With r²SCAN+U, we obtain for Mn5TeO8 (R-3m) an average volume per atom of 12.5 Å³ per atom.
Calculations on U2CP (P63/mmc) with r²SCAN yield an average volume per atom of 19.5 Å³ per atom.
Calculations on cubic Rb2Se ((001) biaxial strain, ε = -2.25%) with revTPSS yield an average volume per atom of 43.0 Å³ per atom. In the lab, unstrained Rb2Se (Fm-3m) shows a volume of 42.97 Å³/atom (diffraction).
With PET-OMAD-S (machine-learned potential), we obtain for ordered Ba0.5Ca0.5S (P4/mmm) an average volume per atom of 27.8 Å³ per atom.
Calculations on NaMoS2 (P-1) with HSEsol yield an average volume per atom of 16.8 Å³ per atom.
With GFN1-xTB (tight binding), we obtain for cubic AlP (at p = 1.5 GPa) an average volume per atom of 21.1 Å³ per atom.
Calculations on NaMg4V3O12 (I-42d) with r²SCAN yield an average volume per atom of 11.3 Å³ per atom. Measurements on it find a volume of 11.45 Å³/atom (diffraction).
With PET-OMat-S (machine-learned potential), we obtain for Pt2PdNiSi4 (Pm) (-1.5% biaxial strain in the (010) plane) an average volume per atom of 14.3 Å³ per atom.
Calculations on BiCrS3 (R3c) with r²SCAN+rVV10 yield an average volume per atom of 20.8 Å³ per atom.
Calculations on Ag4TiS4 (I-42m) with GGA-PBEsol yield an average volume per atom of 20.9 Å³ per atom.
Calculations on CsRb2SiF7 (P4/mbm) with r²SCAN yield an average volume per atom of 17.2 Å³ per atom. Experimentally, CsRb2SiF7 (P4/mbm) has a volume of 17.59 Å³/atom (diffraction).
With r²SCAN, we obtain for YPd2In (Fm-3m) an average volume per atom of 19.2 Å³ per atom.
Calculations on Pb2FeTaO6 (C2) with r²SCAN+U yield an average volume per atom of 14.3 Å³ per atom.
Calculations on CsSrI3 (Pnma) with r²SCAN+rVV10 yield an average volume per atom of 45.9 Å³ per atom.
Calculations on Na3Cu3P2 (R-3m) with r²SCAN+rVV10 yield an average volume per atom of 18.0 Å³ per atom.
Calculations on Cs2HgTe2 (Ibam) with GGA-PBE yield an average volume per atom of 48.1 Å³ per atom.
With optB88-vdW, we obtain for LiScAl6 (Fm-3m) an average volume per atom of 17.3 Å³ per atom.
With r²SCAN+rVV10, we obtain for Rb2CuBeCl6 (P21/m) an average volume per atom of 28.8 Å³ per atom.
With r²SCAN, we obtain for Tl2BiInS4 (Imma) an average volume per atom of 25.5 Å³ per atom.
With r²SCAN+D4, we obtain for C4N4S (P-1) an average volume per atom of 15.3 Å³ per atom.
With PET-OMAD-S (machine-learned potential), we obtain for B1 KBr an average volume per atom of 35.1 Å³ per atom. When it is measured, the volume is 35.69 Å³/atom (diffraction).
With GGA-PBE, we obtain for GaSb ((110) biaxial strain, ε = +0.75%) an average volume per atom of 30.6 Å³ per atom.
Calculations on wurtzite CdSe with Stillinger-Weber (force field) yield an average volume per atom of 27.7 Å³ per atom. When it is measured, the volume is 28.05 Å³/atom (diffraction).
Calculations on Pb2SnS2Se (I4/mmm) with PET-OMat-S (machine-learned potential) yield an average volume per atom of 27.3 Å³ per atom.
Calculations on cubic antiperovskite Sr3NAs with GGA-PBEsol yield an average volume per atom of 25.8 Å³ per atom.
With r²SCAN, we obtain for Ca2Mg2Pd (I4/mmm) an average volume per atom of 25.4 Å³ per atom.
With r²SCAN, we obtain for Li2AgAl (F-43m) an average volume per atom of 15.4 Å³ per atom. In experiments on Li2AgAl (F-43m), the volume is 16.00 Å³/atom (diffraction).
Calculations on Cr2VO7 (P-1) with r²SCAN+U yield an average volume per atom of 13.4 Å³ per atom.
Calculations on ordered LiHf0.5Zr0.5Sb (P-4m2) with r²SCAN+rVV10 yield an average volume per atom of 23.4 Å³ per atom.
Calculations on CsNiO2 (Cmce) with r²SCAN+U yield an average volume per atom of 18.9 Å³ per atom.
With GGA-PBE, we obtain for LaLuO2F2 (R-3m) an average volume per atom of 14.5 Å³ per atom.
Calculations on FeB-type LaSi with DFT-LDA yield an average volume per atom of 24.6 Å³ per atom. Experimentally, it has a volume of 25.16 Å³/atom (diffraction).